Simulation summary

With PET-MAD-S 1.6+D3(BJ) (machine-learned potential), we obtain for CdCl2 (R-3m) (at 6 GPa) a cell volume per atom of 21.3 A^3/atom. In the lab, CdCl2 (R-3m) at ambient pressure shows a volume of 24.94 Å³/atom (diffraction).
With PET-MAD-S 1.6 (machine-learned potential), we obtain for zinc-blende BP (F-43m) a cell volume per atom of 11.7 A^3/atom. As measured, BP (F-43m) has a volume of 11.77 Å³/atom (diffraction).